compound & space group & system & functional & remark & result & lab value \\
\hline
Ag$_{5}$(AsO$_{4}$)Se & P4/nmm & - & r2SCAN shifted to the HSE06 gap & - & computed absorption onset relative to the band gap 0.38 eV; threshold energy for direct absorption of 10 per micrometer 2.85 eV; 589 nm absorption coefficient due to k-conserving transitions 4.1 per μm; ideal solar cell efficiency for a 0.5 μm thick absorber with direct absorption only 21.3 % & - \\
beta-MoSi$_{2}$ & P6$_{2}$22 & -1.5% uniaxial deformation along [11$\bar{2}$0] & Hartree-Fock & - & strong optical absorption onset E$_{onset}$ at 10 μm⁻¹ 6.429 eV; reflectivity R(λ = 589 nm) 28.84 %; refractive index n (λ = 589 nm) 3.320; extinction coefficient at 589 nm 0.000; refractive index n (λ = 193 nm) 4.830; extinction coefficient at 193 nm 0.148 & unstrained MoSi2 (C11b, I4/mmm): refractive index = 4.755 (single crystal, at 590.4 nm, along c, ellipsometry) \\
SrIr$_{2}$CuGa$_{4}$ & R$\bar{3}$m & - & DFT (r2SCAN) & - & density of electronic states at ε$_{F}$ 0.50 per eV per atom & - \\
CsRbSn$_{2}$Sb$_{2}$ & P3m1 & - & r2SCAN+rVV10 & - & Cs-site V$_{zz}$ -8.75 ×10²¹ V/m²; quadrupole asymmetry parameter for cesium 0.00; Cs NQCC (absolute value) 0.726 MHz; maximum cesium nuclear quadrupole resonance (NQR) frequency 0.156 MHz; Rb-site V$_{zz}$ -2.62 ×10²¹ V/m²; quadrupole asymmetry parameter for rubidium 0.00 & - \\
CsHg$_{2}$Br$_{5}$ & P2$_{1}$/m & - & r2SCAN+rVV10 & - & m$_{h}$ at 12° to the (001) plane normal 4.4 m_e; hole mass along the b-axis 7.4 m_e; hole effective mass at 12° from the a axis 8.1 m_e & - \\
YFe$_{2}$O$_{4}$ & C2/m & - & r2SCAN+U & - & ħω_p 1.76 eV; root mean square (RMS) electron velocity on the Fermi surface 3.04 ×10⁵ m/s; bulk resistivity × electron mean free path 48.3 ×10⁻¹⁶ Ω m²; minimum unscreened plasma frequency 0.03 eV; largest principal value of ω$_{p}$ 3.02 eV; best-axis ρλ 16.4 ×10⁻¹⁶ Ω m² & - \\
V2O5 & Cc & - & DFT (PBEsol) & - & cell length a 7.405 Å; unit-cell parameter b 7.485 Å; c lattice constant 8.961 Å; theoretical density 2.433 g/cc; average nearest-neighbor distance 1.663 Å; ∠(a, c) of the conventional cell 91.18 deg & V2O5 (shcherbinaite, Pmmn): density = 3.36 g/cm³ (synthetic) \\
K$_{3}$Tb(PO$_{4}$)$_{2}$ & P2$_{1}$/m & for T = 600 K & DFT (r2SCAN) & - & lattice component of thermal conductivity (κ$_{l}$) 0.89 W/(m K); κ$_{lat}$ without phonon-isotope scattering 0.89 W/(m K); lattice thermal conductivity at a crystallite size of 100 nm 0.85 W/(m K); lattice thermal diffusivity α$_{L}$ 0.33 mm²/s; ρc_v 2.66 MJ/(m³ K); heat-capacity-weighted anharmonic linewidth (% of frequency) 7.8 & - \\
ScGa3N4 & Cm & interstitial Pd & r2SCAN, against HSE06's band edges & - & defect donor level below the conduction band edge 2.07 eV; trap depth of the deepest defect level, relative to the nearest band edge 1.32 eV & - \\
LaNb$_{6}$Sn$_{6}$ & Immm & - & DFT (r2SCAN) & - & Im ε$_{inter}$ at ħω = 0.5 eV 58; Im ε$_{inter}$ at ħω = 0.75 eV 51; Im ε$_{inter}$ at ħω = 1 eV 43; Im ε$_{inter}$ at ħω = 1.25 eV 32; Im ε$_{inter}$ at ħω = 1.5 eV 28; Im ε$_{inter}$ at ħω = 2 eV 18 & - \\
In2Se3-oct on PtTe2 & - & - & r2SCAN+rVV10 with HSE06 band edges & unreliable, as it has next to no gap; this method failed a lab check: barrier for holes & valence band offset E$_{v}$(bottom layer) − E$_{v}$(top layer) 1.957 eV & - \\
KRaBiO$_{4}$ & I4mm & - & DFT (r2SCAN) & - & energy above hull (E$_{hull}$) 0.0 meV/atom; cohesive energy of the solid 4.07 eV per atom; theoretical density 7.19 g/cc; E$_{form}$ (SOC) -1.720 eV per atom & - \\
CsTlMnCl$_{4}$Br$_{2}$ & I$\bar{4}$m2 & - & PBEsol+U & - & computed electronic band gap 0.26 eV & - \\
AuSb & P6$_{3}$/mmc & - & DFT (r2SCAN) & - & real part of the dielectric function at 633 nm -13; ε″(633 nm) 18 & - \\
CrS & C2/c & - & optB86b-vdW & - & V/N 14.8 Å³ per atom & CrS (P63/mmc): volume = 14.81 Å³/atom (diffraction) \\
VS3O9 & Cc & - & r2SCAN+U and HSE06 & - & largest longitudinal piezoelectric stress constant 0.49 C/m²; magnitude of the hydrostatic piezoelectric coefficient d$_{h}$ 12.0 pC/N; largest squared thickness coupling factor 3.6 %; max. e31,f (clamped film) 0.59 C/m² & - \\